Simulation summary

* C10H6Cl6CoN2 in P-4b2: r2SCAN+rVV10 computed lowest direct bandgap 1.73 eV
* LiCa3OsO6 in R-3c, at 300 K: r²SCAN frequency ω at which the normalized cumulative κL reaches 50% 61 1/cm, frequency ω at which the normalized cumulative κL reaches 90% 198 1/cm
* Y2PdPt2 in P4/mbm: r²SCAN 400–700 nm absorption cross section per volume of a sphere in water in the small-particle limit 17 μm²/μm³, 700–1350 nm absorption cross section per volume of a sphere in water in the small-particle limit 6.7 μm²/μm³
* amorphous Si92Ca8 oxynitride with 76% N: r2SCAN+rVV10 (remark: a learned potential made the glass) clamped-ion relative permittivity 3.71, static dielectric constant 8.70
* dipotassium peroxide (K2O2) in Immm: r²SCAN conduction-band effective mass 0.81 mₑ
* cobalt monoboride (CoB) in Pnma: vdW-DF3-opt2 lattice constant a 5.137 Å, unit cell dimension b 3.057 Å, c 3.898 Å; vs measured: a = 5.243, b = 3.037, c = 3.948 Å (diffraction, on the paper's own axes)
* W (110) (Im-3m) on a monoclinic Ba3As14 (011) substrate: r2SCAN+rVV10 (remark: this method failed a lab check: work of separation) interface separation energy 2.58 J/m²
* 2H-YCuO2 in P63/mmc: HSE computed energy band gap 3.9 eV; vs measured: YCuO2 (phase not stated): optical gap 3.5 eV
* FeNi4Rh in P6/mmm: r²SCAN real part of the relative permittivity at 633 nm -11, imaginary dielectric function ε2(633 nm) 31
* Sc5RhGa4 in P4/mmm: r²SCAN bare Drude plasma energy 3.35 eV, smallest principal value of unscreened ħω_p 2.67 eV, lowest plasmon energy 14.19 eV, Q_LSP (−ε′/ε″) at 633 nm 0.08, αs (opaque sample) 42 %, luminous transmittance T_lum for a 10 nm thin film 21 %
* germanium disulphide (GeS2) in P4_2/nmc, bands: hse06, direction: fastest, kelvin: 300, field: 100, length: 50: ensemble Monte Carlo (on r2SCAN's valleys corrected by HSE06) electron mobility parallel to the electric field (Monte Carlo) 340 cm²/(V s)
* Zr4Pd2O in Fd-3m, (311) surface plane: GGA-PBEsol surface energy 1.9 J/m²